Calculated properties

Task: estimate the LDA result for rhombohedral lead tin oxide Pb₃SnO₆ (R3̄, #148).
Answer: calculated lowest direct band-gap energy E_dir 1.600 eV

Task: estimate the LC-ωPBE result for WAlSe4 (C2/m) (remark: doubtful).
Answer: calculated lowest direct band-gap energy E_dir 4.226 eV

Q: What does rSCAN give for Al3BN3P (P3m1)?
A: The calculated lowest direct band-gap energy E_dir is 1.952 eV.

Q: What does mTASK give for TiRuIrAl (F-43m)?
A: The calculated lowest direct band-gap energy E_dir is 0.630 eV.

Q: What does HSE06 give for In3GaS4 (Cmcm)?
A: The calculated lowest direct band-gap energy E_dir is 1.678 eV.

Task: estimate the HSE06 result for trigonal TlAlPAs (P3m1, #156) (on the lattice of InAlPAs).
Answer: calculated lowest direct band-gap energy E_dir 0.656 eV

Q: What does r²SCAN give for the (001) surface of ZrP2O7 (Pnnm) (10.9 Å film)?
A: The calculated lowest direct band-gap energy E_dir is 3.265 eV.

Q: What does PBE0 give for trigonal SbSeI (antimony selenoiodide) (P3m1, #156)?
A: The calculated lowest direct band-gap energy E_dir is 2.132 eV.

Task: estimate the HISS result for rhombohedral tin chloride SnCl₃ (R3̄, #148).
Answer: calculated lowest direct band-gap energy E_dir 4.500 eV

Q: What does HSE06 give for rhombohedral In₂Al₂PAs₃ (R3m, #160) (+3.38% shear strain between [1-100] and [11-20])?
A: The calculated lowest direct band-gap energy E_dir is 1.370 eV, the strain-induced change in total energy is 3.661 meV atom⁻¹ and the tangential stress is 1.390 GPa.

In the lab, BaNb2O6 (C2221) shows a band gap of 3.84 eV (powder, diffuse reflectance).
Q: What does LAK give for BaNb2O6 (P4/mmm)?
A: The calculated lowest direct band-gap energy E_dir is 2.457 eV.

Task: estimate the evGW0@r²SCAN result for monoclinic Pb₂Cd₂Se₃Te (Pm, #6).
Answer: calculated lowest direct band-gap energy E_dir 1.862 eV

Q: What does rMS-RPBEl give for monoclinic cadmium indium selenide CdIn₄Se₇ (C2/c, #15) (on the lattice of CdGa4Se7)?
A: The calculated lowest direct band-gap energy E_dir is 0.820 eV.

Q: What does B1WC give for monoclinic CdZn₃S₂Te₂ (Pm, #6)?
A: The calculated lowest direct band-gap energy E_dir is 1.343 eV.

In the lab, unstrained HfO2 (phase not stated) shows a smallest direct gap of 5.9 eV.
Q: What does HSE06 give for tetragonal hafnium oxide (-1.2% biaxial strain in the (100) plane)?
A: The calculated lowest direct band-gap energy E_dir is 6.403 eV, the strain-induced change in total energy is 3.480 meV atom⁻¹ and the average in-plane normal stress (+ tensile, − compressive) is -4.103 GPa.

Task: estimate the HSE06 result for chalcopyrite beryllium silicon nitride (-1.5% biaxial strain in the (100) plane).
Answer: calculated lowest direct band-gap energy E_dir 4.755 eV

Q: What does B3LYP give for rhombohedral sodium silver thallium fluoride Na₂AgTlF₆ (R3, #146)?
A: The calculated lowest direct band-gap energy E_dir is 3.164 eV.

Task: estimate the HSE06 result for scheelite-type barium tungstate (I4₁/a, #88) (at 1.5 GPa).
Answer: calculated lowest direct band-gap energy E_dir 6.388 eV

Task: estimate the HSE06 result for InAl2PAs2 (P3m1).
Answer: calculated lowest direct band-gap energy E_dir 1.771 eV

Q: What does PBEsol give for tetragonal Al₃PSb₂ (I4̄m2, #119)?
A: The calculated lowest direct band-gap energy E_dir is 0.793 eV.

Q: What does evGW0@PBEsol give for monoclinic Sr₂H₄SeS₃ (Cm, #8)?
A: The calculated lowest direct band-gap energy E_dir is 5.462 eV.

Q: What does PBEsol give for cubic barium gallium tantalum oxide Ba₂GaTaO₆ (Fm3̄m, #225)?
A: The calculated lowest direct band-gap energy E_dir is 3.943 eV.

Experiment gives unstrained CdTe (F-43m) a band gap of 1.51 eV (single crystal, 300 K, optical absorption).
Q: What does r²SCAN give for CdTe (cadmium telluride) (+3% uniaxial strain along [001])?
A: The calculated lowest direct band-gap energy E_dir is 1.083 eV.

Experimentally, GaAs0.75Sb0.25 (alloy, F-43m) has a band gap of 1.08 eV (film, 300 K, photoemission).
Q: What does HSE06 give for monoclinic Ga₄SbAs₃ (Cm, #8) (+3% uniaxial strain along [001])?
A: The calculated lowest direct band-gap energy E_dir is 0.289 eV, the strain-induced change in total energy is 7.757 meV atom⁻¹ and the applied uniaxial stress (σ > 0 for tension) is 3.487 GPa.